{"compound": "HgVO3", "space_group": "No. 2", "method": "r2SCAN+rVV10", "theoretical density [g cm⁻³]": 7.09, "cohesive energy [eV/atom]": 4.76}
{"compound": "Li3Pd2Pt", "space_group": "No. 164", "method": "r²SCAN", "cell volume per atom [A^3/atom]": 13}
{"compound": "CaMg2", "space_group": "No. 191", "system": "spin-unpolarized", "method": "GGA-PBE", "theoretical density [g cm⁻³]": 1.69, "cohesive energy [eV/atom]": 1.68, "Fermi-level density of states [per eV per atom]": 0.82}
{"compound": "rock-salt cesium bromide", "space_group": "No. 225", "method": "DFT-LDA", "cell volume per atom [A^3/atom]": 44}
{"compound": "rock-salt barium selenide(001) surface", "system": "thickness t = 13.1 Å", "method": "PBEsol+SOC", "calculated band gap E_g [eV]": 1.6, "lab value": "bulk BaSe (Fm-3m): band gap = 3.7 eV"}
{"compound": "olivine magnesium orthosilicate", "system": "gap: G0W0", "method": "the Bethe-Salpeter equation (on r2SCAN's bands)", "BSE-calculated electron–hole binding energy of the lowest-lying spin-singlet exciton [eV]": 0.751, "splitting between the lowest singlet and the lowest bright exciton [meV]": 500, "energy difference ΔE between the first non-dark singlet state and the lowest singlet state [meV]": 500, "exciton singlet–triplet splitting [meV]": 100.4}
{"compound": "otavite (cadmium carbonate)", "system": "at a pressure of 6 GPa", "method": "GGA-PBEsol", "remark": "without LO-TO splitting", "maximum zone-center phonon frequency (no LO-TO splitting) [cm-1]": 1425, "lab value": "CdCO3 (R-3c) at ambient pressure: highest zone-centre phonon = 1393 cm⁻¹ (powder, Raman at ambient conditions)"}
{"compound": "LaNi2B2C", "space_group": "I4/mmm", "method": "GGA-PBEsol", "ρλ along the c-axis [10⁻¹⁶ Ω m²]": 18.54}
{"compound": "Au/GaP(110) interface with an interlayer of 2 atomic layers of BeTe", "method": "Our DFT code (LDA)", "n-type Schottky barrier height [eV]": 1.87, "log10 of the mid-gap state density [per eV and cm²]": 13.48, "ideal work of adhesion [J/m²]": 1.48, "Fermi-level pinning slope S": 0.31}
{"compound": "LuRu2Si2", "space_group": "No. 139", "method": "r2SCAN with the coupling to phonons", "electronic specific heat coefficient γ calculated with r2SCAN [mJ/(mol K²)]": 6.44}
{"compound": "carbon-doped GaAs with a dopant concentration of 10^16.4 cm⁻³, annealed at 400 °C after growth at 600 °C, an anion share of 0.2 and a hydrogen pressure of 10^−1 bar", "method": "VASP (PBEsol)", "remark": "an upper limit", "compensating charge density (log10 of the value in cm⁻³)": 12}
{"compound": "TiTaRe", "space_group": "No. 107", "method": "r²SCAN", "formation energy per atom [eV/atom]": -0.3}